{"compound": "V₃C", "space_group": "Pnma, no. 62", "method": "r²SCAN+rVV10", "volume [Å³/atom]": 10.8}
{"compound": "YNiZn", "space_group": "P-62m, no. 189", "method": "r²SCAN", "volume [Å³/atom]": 17.6}
{"compound": "BaCe4S8", "space_group": "C2/m", "method": "r²SCAN+rVV10", "volume [Å³/atom]": 33.0}
{"compound": "CdI2-type SnSe₂", "lab value": "volume = 25.64 Å³/atom (diffraction)", "method": "HSE06+D3", "volume [Å³/atom]": 24.6}
{"compound": "Pd₄Cu₂Ag", "space_group": "R-3m, no. 166", "method": "r²SCAN", "volume [Å³/atom]": 14.4}
{"compound": "Cu₂SbSn", "space_group": "Cmmm, no. 65", "method": "PET-OMat-S (machine-learned potential)", "remark": "doubtful: it relaxed to a cell whose proportions differ from the given one's by over 8%", "volume [Å³/atom]": 19.2}
{"compound": "Co₂NiB₂", "space_group": "Cmmm, no. 65", "method": "r²SCAN", "volume [Å³/atom]": 8.4}
{"compound": "BaBi₂O₆", "space_group": "P-31m, no. 162", "method": "HSE06", "volume [Å³/atom]": 17.3}
{"compound": "CoMo₃", "space_group": "Immm, no. 71", "system": "-0.5% strain applied along the [001] axis", "method": "EAM (force field)", "volume [Å³/atom]": 14.9}
{"compound": "Sr2Ru4Si2AsP", "space_group": "Amm2", "system": "-3% uniaxial strain along [010]", "method": "AM05", "volume [Å³/atom]": 17.5}
{"compound": "CaTaWC", "space_group": "P4/nmm, no. 129", "method": "r²SCAN", "volume [Å³/atom]": 17.0}
{"compound": "ordered Rb₀.₅Li₀.₅I", "space_group": "Cmcm, no. 63", "method": "LDA", "volume [Å³/atom]": 35.9}